Computed values

rocksalt titanium carbide (TiC) (space group Fm-3m); PBEsol; α_V/3 (300 K): 5.463 ppm/°C; Gruneisen gamma at 300 K: 1.546; C_P(T = 300 K): 34.18 J/(mol K); entropy at 298.15 K: 24.08 J/(mol K) [measured: linear thermal expansion coefficient = 7.2 10⁻⁶/K (cubic, ceramic, approximate), heat capacity = 33.8 J/(mol K) (NaCl type), standard entropy = 24.2 J/(mol K) (298.15 K)]
SrHg (space group Pm-3m); PET-OMAD-S (machine-learned potential); α_V/3 (300 K): 25.01 ppm/°C; Gruneisen gamma at 300 K: 1.728; C_P(T = 300 K): 51.24 J/(mol K); entropy at 298.15 K: 108.54 J/(mol K)
diamond-cubic Ge (space group Fd-3m), at 1.5 GPa; PBEsol; α_V/3 (300 K): 5.347 ppm/°C; Gruneisen gamma at 300 K: 0.698; C_P(T = 300 K): 23.13 J/(mol K); entropy at 298.15 K: 32.03 J/(mol K) [measured: Ge (Fd-3m) at ambient pressure: Grüneisen parameter = 0.76 (high-temperature value, thermal expansion); Ge (cubic, Fd-3m) at ambient pressure: linear thermal expansion coefficient = 5.7 10⁻⁶/K, standard entropy = 31.09 J/(mol K) (298.15 K); Ge (diamond, Fd-3m) at ambient pressure: heat capacity = 22.5 J/(mol K) (300 K)]
rock-salt ScBi (space group Fm-3m); PET-OMAD-S (machine-learned potential); α_V/3 (300 K): 14.44 ppm/°C; Gruneisen gamma at 300 K: 1.672; C_P(T = 300 K): 49.04 J/(mol K); entropy at 298.15 K: 80.66 J/(mol K)
W (space group Im-3m); PBEsol; α_V/3 (300 K): 4.391 ppm/°C; Gruneisen gamma at 300 K: 1.694; C_P(T = 300 K): 24.19 J/(mol K); entropy at 298.15 K: 33.01 J/(mol K) [measured: linear thermal expansion coefficient = 4.5 10⁻⁶/K (fiber), Grüneisen parameter = 1.55 (at normal volume (V/V0 = 1)), heat capacity = 24.6 J/(mol K) (at STP), standard entropy = 8.04 cal/(mol K) (body-centered cubic)]
monoclinic ordered Zn0.25Cd0.75Se (space group Cm); PBEsol; α_V/3 (300 K): 3.962 ppm/°C; Gruneisen gamma at 300 K: 0.432; C_P(T = 300 K): 48.04 J/(mol K); entropy at 298.15 K: 83.76 J/(mol K)
orthorhombic FeSeS (space group Pmn2_1); PET-OMAD-S (machine-learned potential); α_V/3 (300 K): 8.548 ppm/°C; Gruneisen gamma at 300 K: 1.492; C_P(T = 300 K): 65.61 J/(mol K); entropy at 298.15 K: 65.37 J/(mol K)
cubic lithium hydride (LiH) (space group Fm-3m); PBEsol (remark: doubtful); α_V/3 (300 K): 27.14 ppm/°C; Gruneisen gamma at 300 K: 1.087; C_P(T = 300 K): 27.36 J/(mol K); entropy at 298.15 K: 18.026 J/(mol K) [measured: linear thermal expansion coefficient = 36.5 10⁻⁶/K (300 K, quoted in Table 2), heat capacity = 27.9 J/(mol K) (298.15 K), standard entropy = 20.08 J/(mol K) (298.15 K)]
body-centered cubic molybdenum (Mo); PBEsol; α_V/3 (300 K): 4.998 ppm/°C; Gruneisen gamma at 300 K: 1.648; C_P(T = 300 K): 23.79 J/(mol K); entropy at 298.15 K: 28.80 J/(mol K) [measured: linear thermal expansion coefficient = 5 10⁻⁶/K (298 K), Grüneisen parameter = 1.6 (bcc, 293 K), heat capacity = 24.9 J/(mol K) (294 K, drawn), standard entropy = 6.83 cal/(mol K) (298 K, low-temperature calorimetry)]
B2 MgAg; PBEsol; α_V/3 (300 K): 20.42 ppm/°C; Gruneisen gamma at 300 K: 2.001; C_P(T = 300 K): 49.40 J/(mol K); entropy at 298.15 K: 75.62 J/(mol K) [measured: linear thermal expansion coefficient = 21 10⁻⁶/K (293 K), heat capacity = 48.8 J/(mol K) (290 to 373 K, mean over 17-100 C)]
Zn4Te3Se (space group P-43m); PET-OMAD-S (machine-learned potential); α_V/3 (300 K): 7.929 ppm/°C; Gruneisen gamma at 300 K: 0.820; C_P(T = 300 K): 192.80 J/(mol K); entropy at 298.15 K: 320.40 J/(mol K)
zincblende indium antimonide (InSb) (space group F-43m); PBEsol; α_V/3 (300 K): 5.277 ppm/°C; Gruneisen gamma at 300 K: 0.584; C_P(T = 300 K): 48.50 J/(mol K); entropy at 298.15 K: 88.80 J/(mol K) [measured: linear thermal expansion coefficient = 5.04 10⁻⁶/K (300 K, handbook value), Grüneisen parameter = 0.5 (298 K), heat capacity = 49.5 J/(mol K) (298.15 K), standard entropy = 86.2 J/(mol K) (298.15 K, evaluated compilation)]
B2 CaCd; PET-OMAD-S (machine-learned potential); α_V/3 (300 K): 20.12 ppm/°C; Gruneisen gamma at 300 K: 1.449; C_P(T = 300 K): 49.80 J/(mol K); entropy at 298.15 K: 88.60 J/(mol K)
Ag (space group Fm-3m); PET-OMAD-S (machine-learned potential); α_V/3 (300 K): 16.99 ppm/°C; Gruneisen gamma at 300 K: 2.364; C_P(T = 300 K): 25.12 J/(mol K); entropy at 298.15 K: 40.65 J/(mol K) [measured: linear thermal expansion coefficient = 20 10⁻⁶/K (approximate), Grüneisen parameter = 2.4 (close-packed), heat capacity = 6 cal/(mol K) (293 K, Cp), standard entropy = 43 J/(mol K) (cubic, 298 K)]
fcc iridium (Ir) (space group Fm-3m); PBEsol; α_V/3 (300 K): 6.080 ppm/°C; Gruneisen gamma at 300 K: 2.466; C_P(T = 300 K): 24.88 J/(mol K); entropy at 298.15 K: 35.05 J/(mol K) [measured: linear thermal expansion coefficient = 6.6 10⁻⁶/K (fcc, 293 K), Grüneisen parameter = 1.97, heat capacity = 25 J/(mol K) (fcc, 298 K), standard entropy = 35.48 J/(mol K) (fcc, 298.15 K)]
cubic CoNi3Si8 (space group Pm-3m); PBEsol; α_V/3 (300 K): 9.291 ppm/°C; Gruneisen gamma at 300 K: 1.681; C_P(T = 300 K): 257.5 J/(mol K); entropy at 298.15 K: 240.2 J/(mol K)
rocksalt calcium oxide (CaO) (space group Fm-3m); PBEsol; α_V/3 (300 K): 11.83 ppm/°C; Gruneisen gamma at 300 K: 1.601; C_P(T = 300 K): 42.86 J/(mol K); entropy at 298.15 K: 40.08 J/(mol K) [measured: linear thermal expansion coefficient = 13.1 10⁻⁶/K (NaCl type, 273 to 573 K), Grüneisen parameter = 1.27, heat capacity = 42.21 J/(mol K) (rock salt, 300 K), standard entropy = 39.75 J/(mol K)]
tetragonal CaLa (space group P4/mmm); PBEsol; α_V/3 (300 K): 7.251 ppm/°C; Gruneisen gamma at 300 K: 0.457; C_P(T = 300 K): 51.42 J/(mol K); entropy at 298.15 K: 102.74 J/(mol K)
rock-salt CaS (space group Fm-3m); PET-OMAD-S (machine-learned potential); α_V/3 (300 K): 12.12 ppm/°C; Gruneisen gamma at 300 K: 1.286; C_P(T = 300 K): 46.78 J/(mol K); entropy at 298.15 K: 56.74 J/(mol K) [measured: linear thermal expansion coefficient = 17 10⁻⁶/K (rock salt, 298 K), heat capacity = 47.4 J/(mol K) (single crystal, 298 K), standard entropy = 56.5 J/(mol K) (B1, 298 K)]
In3BN4 (space group P-43m); PET-OMAD-S (machine-learned potential); α_V/3 (300 K): 4.619 ppm/°C; Gruneisen gamma at 300 K: 0.988; C_P(T = 300 K): 143.52 J/(mol K); entropy at 298.15 K: 144.56 J/(mol K)
fcc gold (Au), at a pressure of 6 GPa; PBEsol; α_V/3 (300 K): 11.64 ppm/°C; Gruneisen gamma at 300 K: 2.942; C_P(T = 300 K): 25.36 J/(mol K); entropy at 298.15 K: 45.79 J/(mol K) [measured: Au (Fm-3m) at ambient pressure: linear thermal expansion coefficient = 14.2 10⁻⁶/K (298 K, CRC Handbook value), Grüneisen parameter = 2.944 (derived from tabulated expansion, bulk modulus, density and specific heat), heat capacity = 25.6 J/(mol K) (300 K); Au (fcc, Fm-3m) at ambient pressure: standard entropy = 11.32 cal/(mol K)]
cubic magnesium oxide (MgO) (space group Fm-3m); PBE; α_V/3 (300 K): 11.49 ppm/°C; Gruneisen gamma at 300 K: 1.583; C_P(T = 300 K): 38.48 J/(mol K); entropy at 298.15 K: 28.94 J/(mol K) [measured: linear thermal expansion coefficient = 10.5 10⁻⁶/K (300 K, handbook value), Grüneisen parameter = 1.52 (295 K, from measured expansion), heat capacity = 37.2 J/(mol K) (298 K, microcrystal), standard entropy = 6.44 cal/(mol K) (periclase, 298 K)]
rhombohedral HfMg2B6 (space group R-3m); PET-OMAD-S (machine-learned potential); α_V/3 (300 K): 7.666 ppm/°C; Gruneisen gamma at 300 K: 1.487; C_P(T = 300 K): 147.51 J/(mol K); entropy at 298.15 K: 113.67 J/(mol K)
osbornite (titanium nitride) (TiN), at a pressure of 7.5 GPa; PET-OMAD-S (machine-learned potential); α_V/3 (300 K): 5.007 ppm/°C; Gruneisen gamma at 300 K: 1.334; C_P(T = 300 K): 36.08 J/(mol K); entropy at 298.15 K: 29.40 J/(mol K) [measured: TiN (Fm-3m) at ambient pressure: linear thermal expansion coefficient = 9.3 10⁻⁶/K (293 to 1273 K), heat capacity = 36.2 J/(mol K); TiN (NaCl type, Fm-3m) at ambient pressure: standard entropy = 7.24 cal/(mol K) (298 K)]
NaLiNb2O6 (space group R3); PET-OMAD-S (machine-learned potential); α_V/3 (300 K): 20.23 ppm/°C; Gruneisen gamma at 300 K: 1.574; C_P(T = 300 K): 199.4 J/(mol K); entropy at 298.15 K: 200.4 J/(mol K)
NaCl-type potassium iodide (KI); PET-OMAD-S (machine-learned potential); α_V/3 (300 K): 39.11 ppm/°C; Gruneisen gamma at 300 K: 1.458; C_P(T = 300 K): 51.88 J/(mol K); entropy at 298.15 K: 109.80 J/(mol K) [measured: linear thermal expansion coefficient = 42 10⁻⁶/K (single crystal), Grüneisen parameter = 1.439 (rock salt, single crystal, 295 K, ultrasonic pulse), heat capacity = 12.32 cal/(mol K) (273 to 293 K), standard entropy = 106.3 J/(mol K) (298.15 K, evaluated compilation)]
cubic NiRuAl2 (space group Fm-3m); PBEsol; α_V/3 (300 K): 9.059 ppm/°C; Gruneisen gamma at 300 K: 1.797; C_P(T = 300 K): 90.28 J/(mol K); entropy at 298.15 K: 96.92 J/(mol K)
tetragonal ordered Ta0.5Nb0.5C (space group P4/mmm); PBEsol; α_V/3 (300 K): 5.261 ppm/°C; Gruneisen gamma at 300 K: 1.889; C_P(T = 300 K): 37.18 J/(mol K); entropy at 298.15 K: 37.26 J/(mol K)
B2 RhAl (space group Pm-3m), at 1.5 GPa; PBEsol; α_V/3 (300 K): 8.264 ppm/°C; Gruneisen gamma at 300 K: 1.922; C_P(T = 300 K): 45.24 J/(mol K); entropy at 298.15 K: 49.50 J/(mol K)
rhombohedral TaNb2B6 (space group R-3m); PBEsol; α_V/3 (300 K): 5.733 ppm/°C; Gruneisen gamma at 300 K: 1.762; C_P(T = 300 K): 149.13 J/(mol K); entropy at 298.15 K: 125.55 J/(mol K)
cubic Mg8PbSi3 (space group Pm-3m); PBEsol; α_V/3 (300 K): 14.96 ppm/°C; Gruneisen gamma at 300 K: 1.379; C_P(T = 300 K): 279.5 J/(mol K); entropy at 298.15 K: 344.8 J/(mol K)
rocksalt cadmium oxide (CdO); PBEsol; α_V/3 (300 K): 12.53 ppm/°C; Gruneisen gamma at 300 K: 1.931; C_P(T = 300 K): 45.72 J/(mol K); entropy at 298.15 K: 57.30 J/(mol K) [measured: linear thermal expansion coefficient = 14 10⁻⁶/K (NaCl type, 300 to 770 K, dilatometer), heat capacity = 43 J/(mol K) (298 K), standard entropy = 54.8 J/(mol K) (monteponite, 298.15 K)]